Simulation summary

| Crystal | Space group | System | Functional | K0 [GPa] | measured |
|---|---|---|---|---|---|
| trigonal MgCd2Sb2 | P-3m1 | - | r2SCAN+rVV10 | 50 | - |
| tetragonal Ta2FeNiSn2 | I-42d | - | r2SCAN meta-GGA | 174 | - |
| Na2Mg(CO3)2 | R-3 | - | r2SCAN meta-GGA | 78 | bulk modulus 71.1 GPa (single crystal, synchrotron single-crystal XRD in a diamond-anvil cell to 13.7 GPa) |
| tetragonal Rb2Cd2SbBi | P4mm | on the lattice of Rb2Cd2AsBi | DFT (PBEsol) | 31 | - |
| monoclinic MnGa2Sn | P21/c | - | r2SCAN meta-GGA | 63 | - |
| monoclinic Y4CNSe2 | P2/m | - | r2SCAN meta-GGA | 110 | - |
| rhombohedral Sc3Ni8Cu | R3m | - | r2SCAN meta-GGA | 162 | - |
| tetragonal V5Mo4Al | P4/mmm | - | r2SCAN meta-GGA | 200 | - |
| orthorhombic Nd2Cu2O5 | Pbam | - | r2SCAN meta-GGA | 145 | - |
| hexagonal Yb7Au3 | P63mc | - | r2SCAN meta-GGA | 39 | - |
| orthorhombic NbO2I | Pnma | - | r2SCAN+rVV10 | 46 | - |
| Sc2Ni2Zn | Immm | - | DFT (PBEsol) | 118 | - |